| Formula | Space group | Method | Computed minimum vertical band gap in the presence of SOC [eV] | measured |
|---|---|---|---|---|
| Mg₂ZnSnF₈ | Cmmm | r²SCAN | 4.15 | - |
| K₃NaHf₂Se₆ | C2/m | r2SCAN+rVV10 | 2.30 | - |
| TlSnBr₃ | R3c | r2SCAN+rVV10 | 2.92 | - |
| CsYTe₂ | R3̄m | r2SCAN+rVV10 | 2.03 | - |
| Bi6HgO4(AsO4)4 | P-1 | r²SCAN | 3.26 | - |
| Ba3Sc2WO9 | P-3m1 | r²SCAN | 2.89 | - |
| Sr₂PbUS₆ | R3 | r2SCAN+rVV10 | 0.49 | - |
| K₂ReOBr₅ | I4mm | r2SCAN+rVV10 | 1.04 | - |
| Cs₂KNpO₅ | Immm | r²SCAN | 0.97 | - |
| BaSn₂S₃ | P2₁/m | r2SCAN+rVV10 | 1.52 | - |
| K₃ScU₂O₉ | P3̄m1 | r²SCAN | 1.87 | - |
| CaPbBi₂O₆ | R3 | r²SCAN | 2.55 | - |
| LiNbIrAl | F4̄3m | r²SCAN | 0.98 | - |
| CsNaLiSb | P2₁/m | r2SCAN+rVV10 | 0.98 | - |
| SrCd2Sb2 | P-3m1 | r2SCAN+rVV10 | 0.24 | - |
| BiHg₄Se₂Cl₅ | P2₁/c | r2SCAN+rVV10 | 2.21 | band gap = 2.53 eV (powder, diffuse reflectance) |
| Cu₂HfSeS₂ | C2/m | r²SCAN | 0.77 | - |
| Zr₆SnO₂F₂₂ | P6₃mc | r²SCAN | 5.16 | - |
| C₂₄H₃₂Cl₄N₈O₂Pt | P1̄ | r2SCAN+rVV10 | 2.01 | - |
| TlInGaBr₃ | P2₁/m | r2SCAN+rVV10 | 1.34 | - |
| KAc₂Cl₇ | R3̄m | r2SCAN+rVV10 | 5.53 | - |